Li2CdSnTe4 (I-42m) | HISS | volume per atom 32 Å3/atom
LaIrIn4 (Cmcm) | r2SCAN | elastic stiffness C11 134 GPa | elastic stiffness C12 40.8 GPa | elastic stiffness C13 76.1 GPa | elastic stiffness C22 141 GPa | elastic stiffness C23 56.3 GPa | elastic stiffness C33 98.1 GPa
Ta2CoAl4 (Cm) | MS-PBEl | density of electronic states g(E) within roughly 0.2 eV on either side of the Fermi level 0.394 states/eV per atom | electron spin polarization in an energy window around EF -4.17 % | highest spin moment of any atom 1.391 μ_B
Hf6Rh5Zn (Immm) | r2SCAN | distance between the nearest hafnium and rhodium atoms 2.74 Å | distance between the nearest hafnium and zinc atoms 2.84 Å
OsSi2 (Fm-3m), on the lattice of FeSi2 | HSE06 (remark: without LO-TO splitting) | maximum zone-center phonon frequency (no LO-TO splitting) 421 cm^-1
LiUSb2S6 (P21/c) | r2SCAN+rVV10 | magnetic moment 0.0 μ_B/atom
Rb2NaHgF6 (I4/m) | PBEsol | bulk elastic modulus 37 GPa
AcAgHg (P-6m2) | r2SCAN | density of states at the Fermi energy including spin-orbit interaction 0.62 per eV per atom
Sr2Ag2NpS5 (C2/m) | r2SCAN | magnetic moment 0.0 μ_B/atom
Zr2Mn5AlB2 (P4/mbm) | r2SCAN | magnetic moment 0.9 μ_B/atom
Y3Ga5SnO14 (P321) | r2SCAN | average electronic dielectric constant 3.73
MnPt5 (Amm2) | PET-OMat-S (machine-learned potential) | volume per atom 15 Å3/atom
Mg2TeO5 (C2/c), at 300 K | r2SCAN | frequency at which the normalised accumulated lattice thermal conductivity reaches 50% 82 cm^-1 | frequency at which the normalised accumulated lattice thermal conductivity reaches 90% 219 cm^-1
PaCuGeO (P4/nmm) | r2SCAN | volume per atom 15 Å3/atom
In4Al2PSb5 (P3m1), -3% biaxial strain in the (0001) plane | PET-OMat-S (machine-learned potential) | ΔE vs. the undeformed cell 16.73 meV atom⁻¹ | mean in-plane stress (negative in compression) -2.800 GPa
Ba4Bi2P (C2/m) | r2SCAN+rVV10 | electric field gradient (EFG) Vzz at bismuth nuclei 55.9 ×10²¹ V/m² | Bi quadrupolar asymmetry parameter ηQ 0.28 | magnitude of e²qQ/h at the Bi site 571 MHz | highest ν_NQR(Bi) 94.5 MHz | electric field gradient (EFG) Vzz at phosphorus nuclei 2.41 ×10²¹ V/m² | P quadrupolar asymmetry parameter ηQ 0.17
Zr3Rh2IrZn3 (P-62m) | r2SCAN | worst-axis ρ0λ 21.4 ×10⁻¹⁶ Ω m²
ScNi6Ge4 (P-6m2) | r2SCAN | worst-axis ρ0λ 22.9 ×10⁻¹⁶ Ω m²
1T-TiTe2 | PBEsol+SOC | electron-phonon interaction constant λel-ph 0.37 | partial λ of the lowest three phonon branches relative to λ_tot 30 % | Tc 0.12 K | Tc^aniso 0.18 K | critical temperature Tc estimated with McMillan's equation 0.14 K | Allen–Dynes Tc 0.15 K
CuSCN (Pbca), on the r2SCAN structure | an optimally tuned hybrid with spin-orbit coupling | calculated Eg^dir 4.35 eV; vs experiment: CuSCN (rhombohedral beta-CuSCN, R3m): smallest direct gap 3.84 eV (film, UV-vis absorption)
Ni3Cu (Pmmm) | r2SCAN | magnetic moment 0.5 μ_B/atom
Co2ZnSi (Fm-3m) | r2SCAN | heat of formation -0.2 eV atom⁻¹
Pt12InSn3 (P4/mmm) | r2SCAN | Sn 5s PDOS per atom integrated over occupied states 1.4 | DOS-weighted average of E − EF over occupied Sn 5s states -8.12 eV | Sn 5p PDOS per atom integrated over occupied states 2.4 | DOS-weighted average of E − EF over occupied Sn 5p states -5.37 eV
InAl(BO3)2 (R-3), free carriers (electrons) | r2SCAN+SOC | Seebeck coefficient at 600 K and a carrier concentration of 1e+18 cm⁻³ -527 μV/K | Seebeck coefficient at 600 K and a carrier concentration of 1e+19 cm⁻³ -331 μV/K | Seebeck coefficient at 600 K and a carrier concentration of 1e+20 cm⁻³ -150 μV/K | Seebeck coefficient at 600 K and a carrier concentration of 1e+21 cm⁻³ -42 μV/K
SrCa2 (I4/mmm) | r2SCAN | heat of formation 0.0 eV atom⁻¹
ordered Sn0.2Ge0.8 (R3m) | HSE06 | volume per atom 25 Å3/atom
Mn5FePt2Ni8 (P-1), -3% biaxial strain in the (001) plane, other dimensions held | PBEsol (remark: doubtful) | density of electronic states g(E) within roughly 0.4 eV on either side of the Fermi level 1.173 states/eV per atom | electron spin polarization in an energy window around EF 11.78 % | highest spin moment of any atom 2.717 μ_B | ΔE vs. the undeformed cell -13.21 meV atom⁻¹ | mean in-plane stress (negative in compression) -12.35 GPa
Li4CoPoO6 (C2) | r2SCAN+U | absolute value of the spin moment μS at the Co site (SOC included) 2.61 μ_B
BaBiAlS4 (P21/m) | r2SCAN+rVV10 | electron DOS mass mde 1.5 m₀ | conduction band effective density of states Nc at 300 K 4.8e+19 per cm³ | energy difference between the first and second conduction bands 0.28 eV | hole effective mass 1.2 m₀ | valence-band density-of-states effective mass 2.8 m₀ | effective density of states in the valence band at 300 K 1.2e+20 per cm³
SnPtMo2S8 (P-6m2) | GFN1-xTB (tight binding) (remark: doubtful: it relaxed to a cell whose proportions differ from the given one's by over 8%) | density of electronic states g(E) within roughly 0.4 eV on either side of the Fermi level 0.363 states/eV per atom
tellurite (TeO2) | r2SCAN+rVV10 | heat of formation -1.1 eV atom⁻¹; vs experiment: formation enthalpy -77.1 kcal/mol (tellurite)
ScVSbO6 (C2/c) | r2SCAN+U | vibrational free energy F_vib at T = 50 K 73 meV atom⁻¹ | vibrational free energy F_vib at T = 100 K 72 meV atom⁻¹ | vibrational free energy F_vib at T = 200 K 66 meV atom⁻¹ | vibrational free energy F_vib at T = 298 K 52 meV atom⁻¹ | vibrational free energy F_vib at T = 600 K -23 meV atom⁻¹ | vibrational free energy F_vib at T = 1000 K -178 meV atom⁻¹